DFT results

With r²SCAN with HSE06 band edges, we obtain for the O(N) defect in AlN (space group P42/mnm) (remark: further charges may be stable) a (−1/+1) level relative to the valence band maximum of 4.81 eV and a (−1/+1) level's depth below the conduction band minimum of 0.39 eV.

Calculations on BaMg3In9 (space group C2/m) with r²SCAN yield an ε2 at 3 eV excluding the intraband (Drude) term of 8.2 and an ε2 at 5 eV excluding the intraband (Drude) term of 1.8.

Calculations on rhombohedral Sb2Te3(0001) covered by hexagonal Zr2N2S(0001) with r²SCAN+rVV10 with HSE06 band edges yield a valence band step from Sb2Te3 to Zr2N2S of -0.688 eV and a conduction band step from Sb2Te3 to Zr2N2S of 0.531 eV.

Calculations on BaMnAlF7 (space group C2/c) with r²SCAN+U yield a one-dimensional rms displacement of Ba atoms at 298 K of 0.098 Å, a one-dimensional rms displacement of Mn atoms at 298 K of 0.100 Å, a one-dimensional rms displacement of Al atoms at 298 K of 0.084 Å and a one-dimensional rms displacement of F atoms at 298 K of 0.119 Å.

Calculations on YAt3 (space group Cmcm) with HSE06+D3(BJ) yield a calculated Eg of 1.9 eV.

With PET-OMat-S (machine-learned potential), we obtain for the neutral V(Cs) defect (next to 6 F) in Cs4HF3 (space group Pm-3m) (32-atom supercell, referenced to the pure elements) an E_f of 2.4 eV.

With r²SCAN+rVV10, we obtain for NaMn(SCN)3·3H2O (space group P-3) a hole effective mass in the ab plane of 19 mₑ.

Calculations on Y4Se3 (space group R-3m) with r²SCAN+rVV10 yield a calculated Eg of 0.0 eV.

Calculations on the junction between In0.0625Al0.9375As and In0.3125Ga0.6875As0.75Sb0.25, (001) orientation, at the in-plane lattice constant of InP with HSE06 with spin–orbit coupling yield a conduction band step from In0.0625Al0.9375As to In0.3125Ga0.6875As0.75Sb0.25 of -0.524 eV, a valence band step from In0.3125Ga0.6875As0.75Sb0.25 to In0.0625Al0.9375As of -0.641 eV, a calculated Eg(In0.0625Al0.9375As) of 1.660 eV and a calculated Eg(In0.3125Ga0.6875As0.75Sb0.25) of 0.495 eV.

With GGA-PBEsol, we obtain for SrCaB4C4 (space group P4/mcc) a me* of 0.64 mₑ.

Calculations on SrZnF4 (space group I4/mcm) with r²SCAN yield a mean atomic volume of 14 Å3/atom. Measurements on SrZnF4 (I41/a) find a volume of 14.42 Å³/atom (diffraction).

Calculations on LaNiCuGa2 (space group P4/nmm) with r²SCAN yield an absolute value of eQV_zz/h at the nickel nucleus of 3.62 MHz, a highest zero-field quadrupole resonance frequency of the Ni nuclei of 1.81 MHz, a Vzz(Cu) of 1.64 ×10²¹ V/m², an asymmetry parameter of the electric field gradient at Cu of 0.00, an absolute value of eQV_zz/h at the copper nucleus of 8.72 MHz and a highest zero-field quadrupole resonance frequency of the Cu nuclei of 4.36 MHz.

With HSE, we obtain for the N(Si)-Se(Si) associate in diamond cubic Si (space group Fd-3m) a binding energy Eb (> 0 is attractive) for N(Si)^{0} + Se(Si)^{+1} -> (N(Si)–Se(Si))^{+1} of 2.54 eV and a binding energy Eb (> 0 is attractive) for N(Si)^{0} + Se(Si)^{0} -> (N(Si)–Se(Si))^{0} of 2.38 eV.

With MACE-MPA-0 (machine-learned potential), we obtain for SrMgCu2 (space group R-3m) a lowest zone-centre optic mode frequency (negative when imaginary) of 77.56 cm⁻¹.

With r²SCAN, we obtain for Rb3Ag2MgF9 (space group P-3m1) a spacing between the uppermost valence band and the next one of like spin of 0.11 eV.

Calculations on Mn6Ge2CN (space group P-4m2) with r²SCAN yield a stiffness matrix element C11 of 228 GPa, a stiffness matrix element C12 of 35.1 GPa, a stiffness matrix element C13 of 45.8 GPa, a stiffness matrix element C33 of 234 GPa, a stiffness matrix element C44 of 51.7 GPa and a stiffness matrix element C66 of 43.4 GPa.

With GGA-PBEsol, we obtain for KBaSb (space group P-62m) a mean atomic volume of 39 Å3/atom.

Calculations on ZrNbMo (space group I4mm) with r²SCAN yield a ΔEf of 0.0 eV/atom.

Calculations on Na4SO5 (space group I4) with HSE yield a density of 2.864 g/cm³, a nearest-neighbor distance averaged over all atoms of 1.866 Å, a unit cell dimension a of 7.011 Å, a unit cell dimension c of 4.814 Å and a S-site bond length averaged over the 5 nearest neighbours of 1.614 Å.

Calculations on Ba4Cu (space group I4/m) with r²SCAN yield a magnetization M of 0.0 μ_B/atom.

Calculations on BeAl2SiN4 (space group I-42m) with r²SCAN+rVV10 yield a ΔEf of -1.5 eV/atom.

Calculations on SrLaMgPN4 (space group I-4) with an estimate of Ce³⁺'s light (r²SCAN+U ΔSCF and a learned potential's force constants) yield an estimated Stokes shift of the Ce³⁺ emission of 0.31 eV and an estimated PL linewidth of each Ce(III) doublet component at T = 300 K of 225 meV.

With r²SCAN with spin–orbit coupling, we obtain for holes in CaTi5O11 (space group Pnma) (remark: The holes are so heavy that they may hop rather than move in bands, which the calculation assumes) a thermopower S with 1e+18 carriers/cm³ at 600 K of 792 μV K⁻¹, a thermopower S with 1e+19 carriers/cm³ at 600 K of 594 μV K⁻¹, a thermopower S with 1e+20 carriers/cm³ at 600 K of 395 μV K⁻¹ and a thermopower S with 1e+21 carriers/cm³ at 600 K of 196 μV K⁻¹.

Calculations on LiTbO2 (space group Pnma) with r²SCAN yield a specific heat capacity at constant volume cV (T = 298 K) of 0.398 kJ/(kg K).